Task: estimate the mTASK result for BeCdSe2 (P-4m2, No. 115).
Answer: calculated band gap E_g 3.26 eV

Task: estimate the DD-r²SCANH with spin-orbit coupling result for Cu2In2SiS6 (Cc).
Answer: calculated band gap E_g 1.72 eV

Task: estimate the HSE06 hybrid DFT result for C14H20O8 (C2, No. 5).
Answer: calculated band gap E_g 6.36 eV

Task: estimate the MS-PBEl result for PtCo2PdNi4 (Pmmm) (+0.5% uniaxial strain along [100]).
Answer: calculated band gap E_g 0.00 eV

Q: What does r²SCAN+U give for Li2CeNiO4 (I-4m2, No. 119)?
A: The calculated band gap E_g is 2.46 eV.

Q: What does HSE06 hybrid DFT give for Sc2ZrO5 (Cmcm)?
A: The calculated band gap E_g is 6.21 eV.

Q: What does DFT-LDA give for TaNbCo2Ge2 (P-4m2)?
A: The calculated band gap E_g is 1.20 eV.

Q: What does HSE06 hybrid DFT give for Ag2InGaTe4 (I-4, No. 82)?
A: The calculated band gap E_g is 1.13 eV.
When AgGa0.5In0.5Te2 (alloy, I-42d) is measured, the band gap is 1.14 eV (film, optical absorption).